Pb4Cu4TeSSe4 [P-1], +2.4% (100) biaxial strain by DFT (PBEsol) => V/N 22.8 Å3/atom
Cs2CdSnTe4 [I-42m] by r²SCAN+rVV10 => V/N 38.8 Å3/atom
Ca2CdBi2 [Pm], no spin by r²SCAN+rVV10 => V/N 30.7 Å3/atom
CuFe4AlS8 [R3m] by DFT (r2SCAN) => V/N 17.5 Å3/atom
rhombohedral lanthanum orthoferrite, -2% uniaxial strain parallel to [11-20] by DFT (r2SCAN) => V/N 12.1 Å3/atom [measured: unstrained LaFeO3 (Pnma): volume 12.11 Å³/atom (diffraction)]
strontium metaborate [P2_1/c] by DFT (r2SCAN) => V/N 10.1 Å3/atom [measured: SrB2O4 (Pbcn): volume 12.26 Å³/atom (293 K, diffraction)]
Ni2Pd8Ga [C2/m] by PET-OMat-S (machine-learned potential) => V/N 14.5 Å3/atom
CaBi2SnO8 [P2] by DFT (r2SCAN) => V/N 13.3 Å3/atom